Calculated properties

compound	space group	case	functional	remark	result	measured
MnFeCoSn	Pmmm	-	PBEsol+SOC	-	calculated VBM–CBM gap 0.00 eV	-
Ba3Si5	Cmcm	-	DFT-r2SCAN	-	Ba 5d PDOS at EF (states/eV/Ba atom) 0.54; Si 3p PDOS at EF (states/eV/Si atom) 0.31	-
PdAu4In2	Cmmm	Cd(In) center, 1 in 8	r²SCAN+SOC	-	DOS within ~0.4 eV of EF 0.349 states/eV per atom	-
Ba2Pb2As2O	I4/mmm	-	DFT (LDA)	doubtful: it includes the strain energy of another functional's geometry	formation energy -0.99 eV/atom	-
Ta3MnB7	Cmcm	-	DFT-r2SCAN	-	shear modulus 223 GPa; modulus of elasticity 541 GPa; lateral contraction ratio ν 0.21; mass per unit volume 11.3 g/cm^3; modulus of hydrostatic compression 313 GPa; universal anisotropic index 0.01	-
Pt8Ga2Si	C2/m	-	DFT-r2SCAN	-	width of the hyperbolic frequency range 0.00 eV; avg. Im ε_inter for λ from 800 to 2500 nm 49	-
GaAlAsSb	Pmc21	-	DFT-HSE06	-	formation energy -0.37 eV/atom	-
B2 LaHg	-	-	DFT-r2SCAN	-	V/N 29.6 Å^3/atom	volume 28.85 Å³/atom (diffraction)
SrBiO3	P21/c	-	HSE06+SOC	-	intrinsic S at T = 600 K (DOS scattering model) -845 uV/K; intrinsic S at T = 900 K (DOS scattering model) -556 uV/K	-
CrPt3	Pm-3m	on the lattice of CrAu3	WC	-	DOS within ~0.2 eV of EF 1.675 states/eV per atom; ⟨vF⟩ 2.588 10⁵ m/s; spin polarization near the Fermi level 52.13 %; maximum local spin moment 3.199 μB	unstrained CrPt3 (Pm-3m): ordered moment 2.22 μB (for Cr, 300 K, ordered alloy)
Li2GeTeO6	R3	-	DFT-r2SCAN	-	average Bader volume of Li 3.2 Å3; average Bader volume of Ge 6.1 Å3; average Bader volume of Te 8.5 Å3; average Bader volume of O 13.8 Å3	-
CsNi(SeO4)2	R-3	-	r²SCAN+U shifted to the HSE06 gap	-	refractive index at 589 nm (E ⊥ c) 2.10; refractive index along the c axis at 589 nm 2.08	-
PuH2Cl8	P-1	-	r²SCAN+rVV10	-	magnitude of the Pu spin magnetic moment with spin-orbit coupling 2.48 μB; net spin magnetic moment including spin–orbit interaction 1.91 μB per formula unit	-
Zr2TiN4	Pnma	(201)-oriented surface	DFT-r2SCAN	-	surface energy σ 1.52 J m-2	-
In2S3	I41/amd	-	r²SCAN shifted to the HSE06 gap	-	long-wavelength refractive index 2.50; ε_inf 6.26; refractive index at a wavelength of 589 nm 2.70; long-wavelength refractive-index anisotropy 0.022; birefringence value (Δn) at λ = 589 nm 0.030; threshold energy for direct absorption of 1 per micrometer 2.52 eV	electronic permittivity 6.5; In2S3 (γ, P-3m1): refractive index 2.84 (300 K, Sb-doped)
tetragonal PbO	-	-	r²SCAN+rVV10	-	mean atoms-in-molecules (AIM) charge on Pb 1.22 e; mean atoms-in-molecules (AIM) charge on O -1.22 e	-